Computed values

Q: What does DFT-PBEsol give for NaGaTe2 (I-42d) (in the unit cell of CuGaTe2)?
A: The calculated direct gap E_g,dir is 2.227 eV.

Q: What does r²SCAN linear response give for Li4Cr3MoO8 (R-3m) (transition: Curie)?
A: The mean-field Curie temperature from linear-response theory is 616 K, the linear-response magnon bandwidth W is 223 meV and the spin-wave stiffness D from linear response is 151 meV Å².

Q: What does r²SCANh give for Ba2LaNbO6 (C2/m)?
A: The calculated direct band gap is 4.55 eV, the density is 6.22 g/cm^3 and the decomposition energy ΔE_d (compound minus competing phases) is -15 meV atom⁻¹.

Q: What does MACE-MPA-0 (machine-learned potential) give for LaIn3 (Pm-3m)?
A: The volume per atom is 27.5 Å3/atom.

Task: estimate the r²SCAN+D4 result for P2NH2S3 (P1).
Answer: volume per atom 18.9 Å3/atom

Q: What does r²SCAN+rVV10 give for RbNb3O2N4 (P-1)?
A: The bulk modulus is 76 GPa.

Q: What does revPBE+D3(BJ) give for B1 MgS (ε = +3% along [001], all other strain components zero)?
A: The ΔE vs. the undeformed cell is 7.372 meV atom⁻¹ and the uniaxial tensile stress (negative in compression) is 4.574 GPa.

Task: estimate the DFT (r2SCAN) result for Zr3NbN4 (P4/mmm).
Answer: volume per atom 11.7 Å3/atom

Q: What does r²SCAN+rVV10 give for LiNbRhGa (F-43m)?
A: The formation energy is -0.56 eV atom⁻¹.

Q: What does DFT (r2SCAN) give for Tl3BO3 (P63/m)?
A: The volume per atom is 20.1 Å3/atom.
As measured, Tl3BO3 (P63/m) has a volume of 20.09 Å³/atom (diffraction).

Task: estimate the DFT (r2SCAN) result for Zr2BeB3 (Pmm2).
Answer: formation energy -0.86 eV atom⁻¹

Task: estimate the r²SCAN+D4 result for Sb2SiO5 (Cmc21).
Answer: magnetization M 0.00 Bohr magnetons per atom

Task: estimate the DFT (r2SCAN) result for NaLi3PdH4 (P-43m).
Answer: maximum phonon frequency ω_max at the Gamma point (no NAC) 1351 cm⁻¹, ν (strongest IR line) 634 cm⁻¹, ratio of strongest-line to total infrared intensity (I_max/I_tot) 65 %, band strength A of the most intense infrared absorption 4138 km/mol per formula unit and total IR intensity per unit volume 53.41 km/mol per Å³

Task: estimate the r²SCAN+rVV10 result for BaCdSi4S10 (I-4).
Answer: volume per atom 28.8 Å3/atom

Q: What does DFT-PBEsol give for Zn3Ga2 (R-3m)?
A: The calculated E_g is 0.00 eV.

Q: What does r²SCAN+rVV10 give for cristobalite-type BAsO4 (I-4)?
A: The formation energy is -1.86 eV atom⁻¹.